formula  symmetry  method  result  measured
tetragonal cadmium palladium fluoride CdPdF4  I4/mcm  HSE  calculated least direct gap 3.37 eV; calculated band gap with spin-orbit coupling 3.32 eV  -
monoclinic ZnGaNbWMoO8  Cc  r²SCAN  calculated least direct gap 1.35 eV; calculated band gap with spin-orbit coupling 1.25 eV  -
monoclinic thallium cadmium indium chloride TlCd2InCl8  C2/m  HSE  calculated least direct gap 3.89 eV; calculated band gap with spin-orbit coupling 3.58 eV; calculated least direct gap with spin-orbit coupling 3.87 eV  -
monoclinic barium cerium zirconium arsenide Ba3Ce2ZrAs6  C2/m  HSE  calculated least direct gap 0.96 eV; calculated band gap with spin-orbit coupling 0.51 eV  -
monoclinic Ag2In2GeSe6  Cc  vdW-DF3-opt2  calculated least direct gap 0.24 eV  band gap = 1.62 eV (100 K, optical absorption edge)
orthorhombic cesium cerium fluoride CsCeF5  Immm  r²SCAN  calculated least direct gap 3.30 eV  -
rhombohedral rubidium sodium indium fluoride RbNa2InF6  R3  HSE  calculated least direct gap 7.36 eV; calculated band gap with spin-orbit coupling 7.29 eV  -
orthorhombic ZnSnN2  Pna21  r²SCAN  calculated least direct gap 0.53 eV; calculated band gap with spin-orbit coupling 0.53 eV  -
magnesium oxide MgO  -  r²SCAN0  calculated least direct gap 8.11 eV; density 3.68 g/cm³; energy above competing phases -1614 meV/atom  band gap = 8.0 eV (NaCl type), density = 3.58 g/cm³ (Irtran 5)
CaAl2Si2O7(OH)2·H2O  Cmcm  rVV10  calculated least direct gap 4.95 eV  -
Al2Te3  R3  HSE  calculated least direct gap 1.43 eV; calculated band gap with spin-orbit coupling 1.12 eV; calculated least direct gap with spin-orbit coupling 1.16 eV  Al2Te3 (phase not stated): band gap = 2.5 eV; Al2Te3 (wurtzite, P63mc): optical gap = 2.2 eV (300 K)
monoclinic potassium thallium indium bromide K2TlInBr4  P2/m  r²SCAN+rVV10  calculated least direct gap 3.04 eV; calculated band gap with spin-orbit coupling 2.92 eV  -